Formula	Space group	System	Functional	Remark	Result	experimental value
MnP-type nickel monosilicide(001) surface	-	5.5 Å slab	vdW-DF-cx	-	N(E) within ~0.2 eV of E_F 0.623 states/eV per atom	-
Hf2TiC3	Immm	on the lattice of Nb2TiC3	DFT (PBEsol)	-	N(E) within ~0.2 eV of E_F 0.140 states/eV per atom	-
SrBi₃	Pm3̄m	-	optB88-vdW	doubtful	N(E) within ~0.2 eV of E_F 0.516 states/eV per atom; average Fermi velocity 8.804 10⁵ m/s	-
Sb₃GaO₄S₂	Amm2	under 8 GPa pressure	DFT (PBEsol)	-	N(E) within ~0.2 eV of E_F 0.109 states/eV per atom	-
Nb₃Sb	Pm3̄n	under 9 GPa pressure	DFT (LDA)	doubtful	N(E) within ~0.2 eV of E_F 0.451 states/eV per atom	-
TiTaC₂	P4/mmm	-	DFT (LDA)	-	N(E) within ~0.2 eV of E_F 0.289 states/eV per atom; average Fermi velocity 7.048 10⁵ m/s	-
Ti₂CGe MAX phase	-	-	DFT (LDA)	doubtful	N(E) within ~0.2 eV of E_F 0.378 states/eV per atom	-
TiVC₂	P4/mmm	-	DFT (r2SCAN)	-	N(E) within ~0.2 eV of E_F 0.412 states/eV per atom; average Fermi velocity 4.574 10⁵ m/s; Hill-averaged shear modulus G_H 218.0 GPa; modulus of elasticity (Hill average) 522.9 GPa; single-crystal elastic constant C11 572.5 GPa; single-crystal elastic constant C12 164.2 GPa	-
Al₂Cu	Immm	-	DFT (r2SCAN)	-	N(E) within ~0.2 eV of E_F 0.326 states/eV per atom; average Fermi velocity 11.17 10⁵ m/s	-
Ag₂CuRu	P3m1	-	DFT (LDA)	-	N(E) within ~0.2 eV of E_F 0.812 states/eV per atom; average Fermi velocity 4.033 10⁵ m/s	-
tantalum diselenide	-	isolated sheet, bilayer, 180° twist, Se above a hollow site	DFT (PBEsol)	-	N(E) within ~0.2 eV of E_F 0.769 states/eV per atom	-
TiTaCN	P3m1	-	AM05	-	N(E) within ~0.2 eV of E_F 0.273 states/eV per atom; average Fermi velocity 4.346 10⁵ m/s	-
NiSi2	Fm-3m	at 2 GPa	DFT (PBE)	-	N(E) within ~0.2 eV of E_F 0.296 states/eV per atom; average Fermi velocity 6.756 10⁵ m/s	-
alpha-zirconium	-	-	DFT (PBEsol)	-	N(E) within ~0.2 eV of E_F 1.014 states/eV per atom; average Fermi velocity 2.938 10⁵ m/s; intraband plasma frequency ω_p (isotropic average) 4.134 eV; Drude ħω_p (ab-plane component) 3.938 eV; Drude plasma energy ħω_p along the c axis 4.500 eV; direction-averaged ρλ 12.40 10⁻¹⁶ Ω m²	-
WNb	Pm3̄m	-	DFT (PBE)	-	N(E) within ~0.2 eV of E_F 0.613 states/eV per atom	-
lutetium dicarbide	I4/mmm	at the lattice parameters of YC₂	vdW-DF-cx	-	N(E) within ~0.2 eV of E_F 0.251 states/eV per atom; average Fermi velocity 9.575 10⁵ m/s	-
L12 FePd₃	Pm3̄m	-	DFT (PBE)	-	N(E) within ~0.2 eV of E_F 0.915 states/eV per atom; average Fermi velocity 2.941 10⁵ m/s; spin polarization near the Fermi level -50.34 %; Hill-averaged shear modulus G_H 66.48 GPa; modulus of elasticity (Hill average) 176.3 GPa; single-crystal elastic constant C11 223.7 GPa	C11 206 GPa (L12 ordered (Cu3Au type), 80 K)
perovskite Ti₃AlC	-	-	DFT (r2SCAN)	-	N(E) within ~0.2 eV of E_F 0.570 states/eV per atom	-
TaVC₂	P6̄m2	at the lattice parameters of TaNbC₂	DFT (PBE)	-	N(E) within ~0.2 eV of E_F 0.692 states/eV per atom; average Fermi velocity 2.743 10⁵ m/s; spin polarization near the Fermi level 6.83 %; largest local spin magnetic moment μ_spin 1.063 Bohr magnetons	-
Hf2MoC2N	I4mm	-	DFT (LDA)	-	N(E) within ~0.2 eV of E_F 0.350 states/eV per atom	-
rock-salt titanium mononitride	-	-	PW91	-	N(E) within ~0.2 eV of E_F 0.432 states/eV per atom; average Fermi velocity 6.896 10⁵ m/s; intraband plasma frequency ω_p (isotropic average) 7.620 eV; direction-averaged ρλ 6.060 10⁻¹⁶ Ω m²	plasma energy 7 eV
NiAs-type SnCu	P6₃/mmc	(0001) in-plane biaxial strain of -2.4%	DFT (PBEsol)	-	N(E) within ~0.2 eV of E_F 0.314 states/eV per atom; average Fermi velocity 11.11 10⁵ m/s; intraband plasma frequency ω_p (isotropic average) 8.281 eV; Drude ħω_p (ab-plane component) 8.648 eV; Drude plasma energy ħω_p along the c axis 7.493 eV; direction-averaged ρλ 8.863 10⁻¹⁶ Ω m²	-
Au₂GaAl₃	Pmmm	under 3 GPa pressure	SCAN	-	N(E) within ~0.2 eV of E_F 0.360 states/eV per atom	-
CdI2-type palladium ditelluride	-	-	revTPSS	-	N(E) within ~0.2 eV of E_F 0.470 states/eV per atom; average Fermi velocity 6.520 10⁵ m/s	-